Al2B3N5 in Imm2; PET-OMAD-S (machine-learned potential); lowest zone-centre optic mode frequency (negative when imaginary) 246.0 1/cm; mean linear expansion coefficient α at 300 K 2.554 ppm/K; average Grüneisen parameter at 300 K 0.804; constant-pressure heat capacity at 300 K 121.0 J/(mol K); entropy (298.15 K) 69.47 J/(mol K)
SnV5(PO4)6 in P1; r²SCAN+U; distance to the convex hull 48 meV per atom; DOS at the Fermi level 0.23 per eV per atom; bare Sommerfeld coefficient 19.4 mJ/(mol K²); density 3.56 g/cm3; formation energy with SOC -2.468 eV atom⁻¹
Ba2MnPt3Sn4 in P-4m2; r2SCAN meta-GGA; distance to the convex hull 58 meV per atom; cohesive energy 4.49 eV atom⁻¹; DOS at the Fermi level 0.45 per eV per atom; bare Sommerfeld coefficient 10.7 mJ/(mol K²); density 9.38 g/cm3; formation energy with SOC -0.730 eV atom⁻¹
LaAl3Si in I4mm; r2SCAN meta-GGA; distance to the convex hull 51 meV per atom; cohesive energy 4.27 eV atom⁻¹; DOS at the Fermi level 0.39 per eV per atom; bare Sommerfeld coefficient 4.65 mJ/(mol K²); density 4.08 g/cm3
Ca6CuAg2 in Immm; r2SCAN meta-GGA; distance to the convex hull 78 meV per atom; cohesive energy 2.56 eV atom⁻¹; DOS at the Fermi level 0.82 per eV per atom; bare Sommerfeld coefficient 17.37 mJ/(mol K²); density 3.13 g/cm3
Ti2Rh5Ir in Amm2; r2SCAN meta-GGA; distance to the convex hull 27 meV per atom; cohesive energy 6.13 eV atom⁻¹; DOS at the Fermi level 0.73 per eV per atom; bare Sommerfeld coefficient 13.76 mJ/(mol K²); density 11.86 g/cm3; formation energy with SOC -0.663 eV atom⁻¹
Cu5AgZn6 in Cmmm; r2SCAN meta-GGA; distance to the convex hull 30 meV per atom; cohesive energy 2.67 eV atom⁻¹; DOS at the Fermi level 0.23 per eV per atom; bare Sommerfeld coefficient 6.5 mJ/(mol K²); density 8.71 g/cm3
RuAsTe in P2_1/c; r2SCAN meta-GGA; vibrational entropy S_vib at T = 50 K 5.4 J/(mol K); vibrational entropy S_vib at T = 100 K 24.6 J/(mol K); vibrational entropy S_vib at T = 200 K 62.1 J/(mol K); vibrational entropy S_vib at T = 298 K 88.8 J/(mol K); vibrational entropy S_vib at T = 600 K 139.2 J/(mol K); vibrational entropy S_vib at T = 1000 K 177.0 J/(mol K)
Na3PaF8 in I4/mmm; r2SCAN meta-GGA; CV at 50 K 53 J/(mol K); CV at 100 K 136 J/(mol K); CV at 200 K 228 J/(mol K); CV at 298 K 262 J/(mol K); CV at 600 K 289 J/(mol K); CV at 1000 K 295 J/(mol K)
Ba2Mg6Au3 in P-62m; r2SCAN meta-GGA; distance to the convex hull 94 meV per atom; cohesive energy 2.65 eV atom⁻¹; DOS at the Fermi level 0.56 per eV per atom; bare Sommerfeld coefficient 14.4 mJ/(mol K²); density 5.73 g/cm3; formation energy with SOC -0.422 eV atom⁻¹
WB2 in R-3m; PET-OMAD-S (machine-learned potential); lowest zone-centre optic mode frequency (negative when imaginary) 388.4 1/cm; mean linear expansion coefficient α at 300 K 4.837 ppm/K; CTE perpendicular to c at 300 K 5.425 ppm/K; linear thermal expansion coefficient parallel to the c axis at 300 K 3.663 ppm/K; average Grüneisen parameter at 300 K 1.477; constant-pressure heat capacity at 300 K 49.29 J/(mol K) [experiment: WB2 (P63/mmc): linear thermal expansion coefficient 4.2 10⁻⁶/K (along c, 300 K, high-temperature X-ray powder diffraction), linear thermal expansion coefficient 3.6 10⁻⁶/K (in the basal plane, 300 K, high-temperature X-ray powder diffraction)]
Ba7Ag(BO3)6 in P-1; r2SCAN meta-GGA; CV at 50 K 157 J/(mol K); CV at 100 K 320 J/(mol K); CV at 200 K 477 J/(mol K); CV at 298 K 566 J/(mol K); CV at 600 K 701 J/(mol K); CV at 1000 K 758 J/(mol K)
RhPd8Ag2 in C2/m; r2SCAN meta-GGA; distance to the convex hull 39 meV per atom; cohesive energy 3.99 eV atom⁻¹; DOS at the Fermi level 1.00 per eV per atom; bare Sommerfeld coefficient 25.9 mJ/(mol K²); density 11.56 g/cm3
La2Pd4BiAs3 in P-4m2; r2SCAN meta-GGA; distance to the convex hull 80 meV per atom; cohesive energy 4.42 eV atom⁻¹; DOS at the Fermi level 0.59 per eV per atom; bare Sommerfeld coefficient 13.9 mJ/(mol K²); density 9.01 g/cm3; formation energy with SOC -0.893 eV atom⁻¹
Nb5Mo in Cmmm; PBEsol+DMFT; electronic heat capacity coefficient 17.604 mJ/(mol K²)
Sc3Zr2S8 in C2/m; r2SCAN meta-GGA; distance to the convex hull 79 meV per atom; cohesive energy 5.59 eV atom⁻¹; DOS at the Fermi level 0.22 per eV per atom; bare Sommerfeld coefficient 6.8 mJ/(mol K²); density 3.38 g/cm3
In3AsTe3 in Cm; r²SCAN+rVV10; vibrational entropy S_vib at T = 50 K 66.5 J/(mol K); vibrational entropy S_vib at T = 100 K 143.5 J/(mol K); vibrational entropy S_vib at T = 200 K 247.8 J/(mol K); vibrational entropy S_vib at T = 298 K 314.3 J/(mol K); vibrational entropy S_vib at T = 600 K 434.0 J/(mol K); vibrational entropy S_vib at T = 1000 K 522.9 J/(mol K)
Ir2Ni8Zn in C2/m, (100) surface, 12.2 Å film; PBEsol+DMFT; electronic heat capacity coefficient 91.18 mJ/(mol K²)
L21 GdPd2In, (110)-oriented surface, 4.8 Å thick film; PBEsol+DMFT; electronic heat capacity coefficient 3.020 mJ/(mol K²)
AuGa2Se4 in P-42m; r²SCAN+rVV10; distance to the convex hull 96 meV per atom; cohesive energy 3.38 eV atom⁻¹; DOS at the Fermi level 0.50 per eV per atom; bare Sommerfeld coefficient 8.19 mJ/(mol K²); density 6.32 g/cm3; formation energy with SOC -0.424 eV atom⁻¹
AlHf3N2 in P6_3/mmc; r²SCAN, quasi-harmonic to first order, at constant pressure, with the electrons' part, if any; Cp(300 K) from r2SCAN 127.8 J/(mol K)
SrC2O2N2 in R3c; r2SCAN meta-GGA; vibrational entropy S_vib at T = 50 K 12.6 J/(mol K); vibrational entropy S_vib at T = 100 K 36.4 J/(mol K); vibrational entropy S_vib at T = 200 K 79.1 J/(mol K); vibrational entropy S_vib at T = 298 K 113.4 J/(mol K); vibrational entropy S_vib at T = 600 K 195.3 J/(mol K); vibrational entropy S_vib at T = 1000 K 270.9 J/(mol K)
Cr3Co in Pm-3n; PBEsol+DMFT; electronic heat capacity coefficient 26.460 mJ/(mol K²)
BaAu3 in R-3m; r2SCAN meta-GGA; distance to the convex hull 47 meV per atom; cohesive energy 3.68 eV atom⁻¹; DOS at the Fermi level 0.26 per eV per atom; bare Sommerfeld coefficient 2.48 mJ/(mol K²); density 11.5 g/cm3; formation energy with SOC -0.593 eV atom⁻¹
Co2Ni8Zn in C2/m, (100)-oriented surface, 6.1 Å thick film; PBEsol+DMFT; electronic heat capacity coefficient 335.4 mJ/(mol K²)
La3RhAu in Cmcm; r2SCAN meta-GGA; distance to the convex hull 25 meV per atom; cohesive energy 4.84 eV atom⁻¹; DOS at the Fermi level 0.86 per eV per atom; bare Sommerfeld coefficient 10.10 mJ/(mol K²); density 7.91 g/cm3; formation energy with SOC -0.716 eV atom⁻¹
Cu7Ag in I4/mmm; r2SCAN meta-GGA; distance to the convex hull 55 meV per atom; cohesive energy 3.71 eV atom⁻¹; DOS at the Fermi level 0.27 per eV per atom; bare Sommerfeld coefficient 5.12 mJ/(mol K²); density 9.41 g/cm3
Au8Zn2Al3 in Cmmm; r2SCAN meta-GGA; distance to the convex hull 52 meV per atom; cohesive energy 3.41 eV atom⁻¹; DOS at the Fermi level 0.28 per eV per atom; bare Sommerfeld coefficient 8.7 mJ/(mol K²); density 13.01 g/cm3; formation energy with SOC -0.256 eV atom⁻¹
ZrAuGaAl in Pmmm; r2SCAN meta-GGA; distance to the convex hull 46 meV per atom; cohesive energy 4.47 eV atom⁻¹; DOS at the Fermi level 0.38 per eV per atom; bare Sommerfeld coefficient 3.56 mJ/(mol K²); density 9.17 g/cm3; formation energy with SOC -0.595 eV atom⁻¹
RuCo3 in P-6m2; PBEsol+DMFT; electronic heat capacity coefficient 45.04 mJ/(mol K²)
TiInBr6 in R-3; PBEsol+DMFT; electronic heat capacity coefficient 14.472 mJ/(mol K²)
La2RhTe in R-3m; r²SCAN+rVV10; distance to the convex hull 58 meV per atom; cohesive energy 5.45 eV atom⁻¹; DOS at the Fermi level 0.63 per eV per atom; bare Sommerfeld coefficient 5.96 mJ/(mol K²); density 7.07 g/cm3; formation energy with SOC -1.248 eV atom⁻¹